First-principles data

W3Mo [Pm-3m]
functional: revTPSS
density of states within about 0.2 eV of the Fermi level: 1.275 states/eV per atom
mean Fermi velocity: 4.255 10⁵ m/s

Ba2PdPt [Pmma]
functional: DFT (r2SCAN)
net moment: 0.00 μB per atom

TaTiCo6 [#187]
functional: DFT (r2SCAN)
bulk modulus: 254 GPa

Al2GaN3 [#139], on the lattice of Sc2GaN3
functional: rev-vdW-DF2
theoretical band gap: 0.89 eV
lab value: Al2GaN3 (alloy, P63mc): band gap 4.87 eV (film, optical transmittance and reflectance)

SrOsO4 [#7]
functional: DFT (r2SCAN)
largest altermagnetic splitting: 0.17 eV
mean altermagnetic splitting: 0.034 eV
lead of the best altermagnetic order over the best other: 2.1 meV per magnetic atom

MgCu4P2 [P42/mnm]
functional: a learned potential, quasi-harmonic to first order, on a structure that the potential relaxed and DFT didn't
mean linear thermal expansion at 300 K by a learned potential: 19.2 10⁻⁶/K
mean Grüneisen parameter at 300 K by a learned potential: 2.13
thermal pressure coefficient at 300 K by a learned potential: 5.96 MPa/K
thermal expansion along a at 300 K by a learned potential: 10.1 10⁻⁶/K
thermal expansion along b at 300 K by a learned potential: 10.1 10⁻⁶/K
thermal expansion along c at 300 K by a learned potential: 37.3 10⁻⁶/K

MnNiAs2 [#164]
functional: DFT (PBE)
net moment: 0.00 μB per atom

RbLiPt [#129]
functional: hybrid DFT (HSE06)
theoretical band gap: 1.24 eV